With DFT (PBEsol), we obtain for sodium yttrium sulfide (NaYS2) (space group R-3m) an entropy at 298.15 K of 120.96 J/(mol K).
Calculations on Na<sub>2</sub>H(BH<sub>4</sub>) (space group Pmc2<sub>1</sub>) with PBEsol, quasi-harmonic to first order, at constant pressure yield an isobaric heat capacity C<sub>p</sub> at 300 K (PBEsol) of 118.4 J/(mol K).
Calculations on Ta<sub>3</sub>Nb (space group Fm-3m) with PET-OMAD-S (machine-learned potential) yield an average linear thermal expansion coefficient at 300 K of 8.090 ppm/°C, a Grüneisen γ(300 K) of 1.794, a constant-pressure heat capacity (Cp) at 300 K of 98.24 J/(mol K) and an entropy at 298.15 K of 168.16 J/(mol K).
With PET-OMAD-S (machine-learned potential), we obtain for pretulite (scandium orthophosphate) (ScPO4) an entropy at 298.15 K of 84.78 J/(mol K).
With PET-OMAD, quasi-harmonic to first order, at constant pressure, on a structure that the potential relaxed and DFT didn't, we obtain for MgZr (space group Pm-3m) a heat capacity at constant pressure at 300 K by a learned potential of 47.4 J/(mol K).
With DFT (PBEsol), we obtain for BAlP<sub>2</sub> (space group P3m1) a lowest zone-centre optic mode frequency (negative when imaginary) of 118.5 cm-1, an average linear thermal expansion coefficient at 300 K of 3.181 ppm/°C, a basal-plane linear expansion coefficient α<sub>⊥</sub> at 300 K of 4.247 ppm/°C, a c-axis coefficient of thermal expansion (CTE) at 300 K of 1.048 ppm/°C, a Grüneisen γ(300 K) of 0.517 and a constant-pressure heat capacity (Cp) at 300 K of 74.68 J/(mol K).
With DFT (PBEsol), we obtain for B2 CaCd (space group Pm-3m) an average linear thermal expansion coefficient at 300 K of 20.43 ppm/°C, a Grüneisen γ(300 K) of 1.452, a constant-pressure heat capacity (Cp) at 300 K of 50.76 J/(mol K) and an entropy at 298.15 K of 89.62 J/(mol K).
With PET-OMat, anharmonic (SCPH), at 300 K (on a structure that the potential relaxed and DFT didn't), we obtain for LiLaTe<sub>2</sub> (space group R-3m) (temperature: 300) a volume at 300 K from SCPH with a machine-learned potential of 32.62 Å³ per atom and a vibrational entropy at 300 K by SCPH in a learned potential of 178.8 J/(mol K).
With DFT (PBEsol), we obtain for Be3CdTe4 (space group P-43m) an average linear thermal expansion coefficient at 300 K of 7.665 ppm/°C, a Grüneisen γ(300 K) of 0.862, a constant-pressure heat capacity (Cp) at 300 K of 176.56 J/(mol K) and an entropy at 298.15 K of 255.04 J/(mol K).
Calculations on half-Heusler TaRuSb with PET-OMAD-S (machine-learned potential) yield a lowest zone-centre optic mode frequency (negative when imaginary) of 155.6 cm-1, an average linear thermal expansion coefficient at 300 K of 4.582 ppm/°C, a Grüneisen γ(300 K) of 1.227, a constant-pressure heat capacity (Cp) at 300 K of 71.31 J/(mol K) and an entropy at 298.15 K of 102.57 J/(mol K).
Calculations on HfPtSi (space group Pnma) with DFT (PBEsol) yield a lowest zone-centre optic mode frequency (negative when imaginary) of 77.17 cm-1, an average linear thermal expansion coefficient at 300 K of 7.612 ppm/°C, a Grüneisen γ(300 K) of 2.002, a constant-pressure heat capacity (Cp) at 300 K of 68.94 J/(mol K) and an entropy at 298.15 K of 94.20 J/(mol K).
Calculations on K<sub>2</sub>Ga<sub>2</sub>As<sub>2</sub>O<sub>7</sub> (space group P-3m1) with a learned potential, harmonic, on a structure that the potential relaxed and DFT didn't yield an upper-to-lower edge frequency ratio of the lowest phonon band gap (machine-learning potential, 1 if no gap) of 1.35, a zero-point energy from a machine-learned potential of 62.6 meV atom⁻¹ and a harmonic lattice entropy at 298 K from ML force field phonons of 324 J/(mol K).
Calculations on calcia (CaO) with PET-OMAD-S (machine-learned potential) yield an average linear thermal expansion coefficient at 300 K of 12.00 ppm/°C, a Grüneisen γ(300 K) of 1.524, a constant-pressure heat capacity (Cp) at 300 K of 43.10 J/(mol K) and an entropy at 298.15 K of 41.26 J/(mol K). When CaO (Fm-3m) is measured, the linear thermal expansion coefficient is 13 10⁻⁶/K (ceramic, 298 to 673 K, 96.3% dense), the Grüneisen parameter is 1.19, the heat capacity is 42.8 J/(mol K) (lime, 298 K) and the standard entropy is 38 J/(mol K) (298 K).
With PET-OMAD-S (machine-learned potential), we obtain for MgPt (space group P-6m2) an entropy at 298.15 K of 73.36 J/(mol K).
Calculations on anti-La2O3-type Mg<sub>3</sub>Sb<sub>2</sub> (pressure: 3 GPa) with DFT (PBEsol) yield a lowest zone-centre optic mode frequency (negative when imaginary) of 79.88 cm-1, an average linear thermal expansion coefficient at 300 K of 12.69 ppm/°C, a Grüneisen γ(300 K) of 1.374, a constant-pressure heat capacity (Cp) at 300 K of 119.05 J/(mol K) and an entropy at 298.15 K of 175.55 J/(mol K). In experiments on Mg3Sb2 (P-3m1) at ambient pressure, the linear thermal expansion coefficient is 22.3 10⁻⁶/K (polycrystal, 300 to 773 K, dilatometry) and the heat capacity is 120 J/(mol K) (290 to 373 K). In experiments on Mg3Sb2 (hexagonal, P-3m1) at ambient pressure, the standard entropy is 136.6 J/(mol K) (298 K).
With PET-OMAD-S (machine-learned potential), we obtain for antifluorite lithium telluride (Li2Te) a lowest zone-centre optic mode frequency (negative when imaginary) of 252.5 cm-1, an average linear thermal expansion coefficient at 300 K of 19.25 ppm/°C, a Grüneisen γ(300 K) of 0.888, a constant-pressure heat capacity (Cp) at 300 K of 68.76 J/(mol K) and an entropy at 298.15 K of 93.45 J/(mol K).
Calculations on K<sub>2</sub>CaGe<sub>2</sub>Te<sub>2</sub>O<sub>12</sub> (space group P-3) with r2SCAN+rVV10, harmonic, at constant volume yield a molar heat capacity at constant volume at 298 K (harmonic, r²SCAN) of 348 J/(mol K).
Calculations on LaAlSi<sub>3</sub>O<sub>9</sub> (space group P-6c2) with PET-MAD, harmonic (on a structure that the potential relaxed and DFT didn't) yield an upper-to-lower edge frequency ratio of the lowest phonon band gap (machine-learning potential, 1 if no gap) of 1.06, a zero-point energy from a machine-learned potential of 91.2 meV atom⁻¹, a harmonic lattice entropy at 298 K from ML force field phonons of 217 J/(mol K) and a harmonic heat capacity at 298 K by a learned potential of 225 J/(mol K).
With DFT (PBEsol), we obtain for rock-salt RbI (space group Fm-3m) an average linear thermal expansion coefficient at 300 K of 41.21 ppm/°C, a Grüneisen γ(300 K) of 1.614, a constant-pressure heat capacity (Cp) at 300 K of 52.50 J/(mol K) and an entropy at 298.15 K of 118.20 J/(mol K). As measured, RbI (Fm-3m) has a linear thermal expansion coefficient of 42 10⁻⁶/K (300 K), a Grüneisen parameter of 1.511 (rock salt, single crystal, 298 K), a heat capacity of 12.5 cal/(mol K) (298 K) and a standard entropy of 118.4 J/(mol K) (B1, 298.15 K).
Calculations on defect chalcopyrite cadmium thiogallate (CdGa2S4) with PET-OMAD-S (machine-learned potential) yield a lowest zone-centre optic mode frequency (negative when imaginary) of 81.34 cm-1, an average linear thermal expansion coefficient at 300 K of 7.329 ppm/°C, a Grüneisen γ(300 K) of 0.527, a constant-pressure heat capacity (Cp) at 300 K of 158.06 J/(mol K) and an entropy at 298.15 K of 215.11 J/(mol K). When it is measured, the heat capacity is 162 J/(mol K) (300 K) and the standard entropy is 226.1 J/(mol K) (298 K, heat capacity integration).
With PBEsol, harmonic, at constant volume, we obtain for TiTaH<sub>4</sub> (space group P4/mmm) (element: H) a constant-volume heat capacity at 298 K (PBEsol, harmonic approximation) of 54.6 J/(mol K).
Calculations on LiRhIn<sub>2</sub> (space group Fm-3m) with PET-OMAD-S (machine-learned potential) yield a lowest zone-centre optic mode frequency (negative when imaginary) of 139.0 cm-1, an average linear thermal expansion coefficient at 300 K of 15.08 ppm/°C, a Grüneisen γ(300 K) of 1.900, a constant-pressure heat capacity (Cp) at 300 K of 95.28 J/(mol K) and an entropy at 298.15 K of 140.12 J/(mol K).
Calculations on Cs<sub>3</sub>Pb<sub>2</sub>F<sub>7</sub> (space group Cmc2<sub>1</sub>) with a learned potential, harmonic, on a structure that the potential relaxed and DFT didn't yield an upper-to-lower edge frequency ratio of the lowest phonon band gap (machine-learning potential, 1 if no gap) of 1, a zero-point energy from a machine-learned potential of 25.1 meV atom⁻¹ and a harmonic lattice entropy at 298 K from ML force field phonons of 518 J/(mol K).
With PET-OMAD-S (machine-learned potential), we obtain for RuIr (space group P4/mmm) an average linear thermal expansion coefficient at 300 K of 6.560 ppm/°C, a Grüneisen γ(300 K) of 2.371, a constant-pressure heat capacity (Cp) at 300 K of 47.88 J/(mol K) and an entropy at 298.15 K of 63.34 J/(mol K).